Compound; Symmetry; System; Functional; Remark; Result; expt.
Pd6Au2CdAg3; I4mm; -; GGA-PBEsol; -; lowest optical phonon at the zone centre (negative if imaginary) 63.58 cm⁻¹; -
Al₄MgO₇; No. 15; -; r²SCAN; -; formation energy -3.2 eV/atom; -
LaCm3(PO4)4; Cm; -; r²SCAN; -; "electrons per atom (filled shells, La 5d) 1.1; band centre from the valence band top (filled shells, La 5d) -3.72 eV; electrons per atom (filled shells, La 4f) 0.2; band centre from the valence band top (filled shells, La 4f) -2.53 eV; electrons per atom (filled shells, Cm 6d) 1.1; band centre from the valence band top (filled shells, Cm 6d) -3.74 eV"; -
BaGe₃Zn; No. 107; -; GGA-PBEsol; -; calculated band gap 0.0 eV; -
PbCl2-type barium iodide; -; -; optB88-vdW; -; volume 42 Å³/atom; volume = 42.18 Å³/atom (diffraction)
Mg₂Ni₆Si₅; No. 200; -; r²SCAN; -; "shear modulus 80 GPa; Young's modulus 207 GPa"; -
Pd3Au2Al4; C2/m; -; r²SCAN; -; "interband ε2 (3 eV) 11; interband ε2 (5 eV) 7.0"; -
La5Ag3; P4/mmm; -; r²SCAN; metallic, and in good metals electrons carry most of the heat; "bulk over shear modulus 1.94; longitudinal sound speed 3.06 km/s; transverse sound speed 1.69 km/s; mean sound speed 1.89 km/s; Debye temperature 179 K; minimum lattice thermal conductivity 0.37 W/(m K)"; -
Tm₂O₂Se (thulium oxyselenide); No. 164; -; r²SCAN; -; "hole mass (in the ab plane) 0.51 m_e; hole mass (along c) 5.0 m_e"; -
MgIn4; P4/mmm; -; r²SCAN; -; bulk modulus 44 GPa; -
AsPdRh; No. 216; -; r²SCAN; -; "density of states within about 0.2 eV of the Fermi level 0.593 states/eV per atom; mean Fermi velocity 4.362 10⁵ m/s; Drude plasma energy (mean over directions) 5.095 eV; resistivity times mean free path, ρλ (mean over directions) 11.86 10⁻¹⁶ Ω m²"; -
IrPaPd₂; No. 123; -; r²SCAN; -; "reflectance (450 nm) 49 %; reflectance (550 nm) 53 %; reflectance (633 nm) 53 %; reflectance (650 nm) 52 %"; -
MoNiO₆V₂; No. 146; -; BEEF-vdW; "not the ground state; doubtful: it includes the strain energy of another functional's geometry"; formation energy -1.8 eV/atom; -
AsCu₃SSe₃; No. 160; at 1 gigapascals; HSE12s; -; volume 21 Å³/atom; -
Fd-3m LuRh2(111) on P63/mmc Ru(0001); -; -; r²SCAN+rVV10; -; "work of separation 4.92 J/m²; shortest distance across 2.65 Å; contact potential 0.0526 eV"; -
ReSe₃TeZr; No. 156; at 4 gigapascals; MS-B86bl; -; density of states within about 0.2 eV of the Fermi level 0.639 states/eV per atom; -
Hg₂O₅Te; No. 33; -; r²SCAN; -; "density 9.25 g/cm³; energy above competing phases 10 meV/atom; cohesive energy 2.92 eV/atom"; -
Ca₂Ga₃Ge; No. 8; -; GGA-PBEsol; -; formation energy -0.5 eV/atom; -
AuGaY; No. 194; -; r²SCAN; -; "electrons per atom (filled shells, Y 4d) 2.0; band centre from the Fermi level (filled shells, Y 4d) -2.73 eV; electrons per atom (filled shells, Au 5d) 9.5; band centre from the Fermi level (filled shells, Au 5d) -5.25 eV; electrons per atom (filled shells, Ga 4s) 1.3; band centre from the Fermi level (filled shells, Ga 4s) -6.77 eV"; -
Mn₂O₆Zr; No. 162; at 5 gigapascals; r²SCAN+rVV10; not the ground state; largest spin moment on one atom 2.584 μB; -
pyrochlore lanthanum cerate; -; start: r²SCAN; GW (G0W0 from r²SCAN); -; calculated band gap 4.4 eV; -
Co3SnB; Pm-3m; (110) surface, ending in half a plane of Co over CoSnB; r²SCAN; -; work function 4.2 eV; -
AgAu₂Bi; No. 123; -; r²SCAN; -; states at Fermi level with spin-orbit coupling 0.35 per eV per atom; -
BrITh; No. 11; -; r²SCAN+rVV10; -; field gradient's asymmetry (Br) 0.33; -